Simulation summary

At the r2SCAN+rVV10 level, the lithium holmium telluride LiHoTe$_2$ (Fd$\bar{3}$m) shows a mean atomic volume of 28.0 Å³/atom.

At the r2SCAN shifted to the HSE06 gap level, Na$_3$O(NO$_2$) (I4cm) shows a long-wavelength refractive index of 1.81, an ε$_∞$ of 3.28, a refractive index at 589 nm of 2.23, a static electronic birefringence of 0.066, a Δn at 589 nm of 0.122 and a threshold energy for direct absorption of 1 per micrometer of 2.39 eV.

According to r²SCAN, Zr$_3$O$_5$Cl$_2$ (C2/m) has a formation energy from the elements of -3.28 eV per atom.

At the r2SCAN+rVV10 level, the potassium scandium neptunium sulfide K$_2$Sc$_2$NpS$_6$ (C2/m) shows a K RMS displacement per axis at 0 K of 0.063 Å, a Sc RMS displacement per axis at 0 K of 0.047 Å, a Np RMS displacement per axis at 0 K of 0.031 Å and a S RMS displacement per axis at 0 K of 0.052 Å.

At the r2SCANh level, Rb4NaLu3Ta2O12 (P21212) shows a magnetic moment of 0.00 μB/atom.

According to HSE, LiCuSn2TeSe2 (R3m) has a computed smallest direct band-gap energy E$_g$,dir of 0.65 eV and a volumetric mass density of 5.76 g/cm^3.

According to r2SCAN+rVV10, the (011) facet of Y$_2$SeS$_2$ (Immm) has an E$_{surf}$ of 0.55 J m⁻².

According to HSE, the (001) surface of HfNb2Ge (Cmcm) (8.1 Å film) has an electronic density of states near the Fermi level (within about 0.2 eV) of 0.716 states/eV per atom.

At the r2SCAN+rVV10 level, MnGa2Se4 (P-42m) shows a computed electronic band gap of 1.17 eV. Experiment gives MnGa2Se4 (defective chalcopyrite, I-4) a band gap of 2.67 eV (single crystal, 0 K, temperature-dependent optical absorption).

At the r2SCAN, against HSE06's band edges level, an interstitial magnesium atom (Mg$_\text{i}$) in scandium hafnium oxide Sc$_4$Hf$_3$O$_{12}$ (P$\bar{1}$) shows a trap depth of the deepest defect level, relative to the nearest band edge of 0.92 eV.

According to r²SCAN, the thallium protactinium neptunium oxide TlPaNpO$_6$ (Imma) has a magnitude of the spin contribution to the neptunium magnetic moment in the presence of SOC of 0.95 μB.

According to HSE06 with spin–orbit coupling, electrons in Sr5Si2N6 (C2/c) has a S (900 K, doping 1e+18 cm⁻³) of -522 μV K⁻¹, a S (900 K, doping 1e+19 cm⁻³) of -325 μV K⁻¹ and a S (900 K, doping 1e+20 cm⁻³) of -144 μV K⁻¹.